Simulation summary

Cu₅Al (Amm2, no. 38) was studied in DFT-r2SCAN, where its cell volume per atom equals 11.9 A^3/atom.
Ru₄Cu₃Al₃ (Cm, no. 8) ((001) biaxial strain, ε = +1.6%) was studied in DFT-r2SCAN, where its cell volume per atom equals 13.2 A^3/atom.
CaAgSe₂ (Cm, no. 8) was studied in DFT-r2SCAN, where its cell volume per atom equals 25.6 A^3/atom.
NaMgRhH₆ (F-43m, no. 216) was studied in DFT-r2SCAN, where its cell volume per atom equals 8.7 A^3/atom.
Magnéli phase Ti₅O₉ was studied in DFT-r2SCAN, where its cell volume per atom equals 10.5 A^3/atom. As measured, it has a volume of 10.61 Å³/atom (diffraction).
MgAu₅Cu₄ (P4/mmm, no. 123) was studied in DFT-r2SCAN, where its cell volume per atom equals 15.1 A^3/atom.
Mg₃Pt₂Sn₄ (C2/m, no. 12) was studied in DFT-PBEsol, where its cell volume per atom equals 20.7 A^3/atom.
Within DFT-r2SCAN, Ba2LaZn2TaO8 (P4/mmm) is found to have a cell volume per atom of 13.8 A^3/atom.
SrFe₂Si₂ (Fddd, no. 70) was studied in DFT-r2SCAN, where its cell volume per atom equals 18.0 A^3/atom.
ordered SbTe₀.₅S₂.₅ (Cmcm, no. 63) was studied in r2SCAN+rVV10, where its cell volume per atom equals 29.9 A^3/atom.
Within DFT-r2SCAN, In₄GeS₃ (I4/mmm, no. 139) (at 0.5 gigapascals) is found to have a cell volume per atom of 22.0 A^3/atom.
ordered Na₀.₇₅Li₀.₂₅H (Pm-3m, no. 221) was studied in DFT-PBEsol, where its cell volume per atom equals 12.5 A^3/atom.
Within DFT-PBEsol, MgHF (Pmn21) is found to have a cell volume per atom of 10.6 A^3/atom.
Within r2SCAN+rVV10, KP (P2₁2₁2₁, no. 19) is found to have a cell volume per atom of 27.1 A^3/atom. When it is measured, the volume is 27.59 Å³/atom (diffraction).
Within DFT-PBEsol, In₅Al₂N₃Sb₄ (R3m, no. 160) is found to have a cell volume per atom of 24.0 A^3/atom.
zinc-blende ZnS was studied in DFT-r2SCAN, where its cell volume per atom equals 19.6 A^3/atom. In the lab, it shows a volume of 19.84 Å³/atom (diffraction).
Within DFT-r2SCAN, NiPdPtIn (F-43m, no. 216) is found to have a cell volume per atom of 15.2 A^3/atom.
Sc₃RhIr₂Ge₃ (Amm2, no. 38) was studied in DFT-PBEsol, where its cell volume per atom equals 16.1 A^3/atom.
Within DFT-r2SCAN, Ag3Au2In (Pmmm) is found to have a cell volume per atom of 18.1 A^3/atom.
Within DFT-r2SCAN, ZrV₂Ni₄As₄ (Pm, no. 6) is found to have a cell volume per atom of 14.7 A^3/atom.
Sr₂Bi₂MgTi₃O₁₂ (C2, no. 5) was studied in DFT-r2SCAN, where its cell volume per atom equals 12.3 A^3/atom.
Within MS2, ReO3-type ScF₃ is found to have a cell volume per atom of 16.4 A^3/atom. Measurements on it find a volume of 16.15 Å³/atom (300 K, diffraction).
Within r2SCAN+rVV10, C₁₆H₁₄N₄ (P-1, no. 2) is found to have a cell volume per atom of 9.1 A^3/atom.
MgTiN2 (R-3m) (at 1.5 GPa) was studied in DFT-HSE06, where its cell volume per atom equals 9.6 A^3/atom.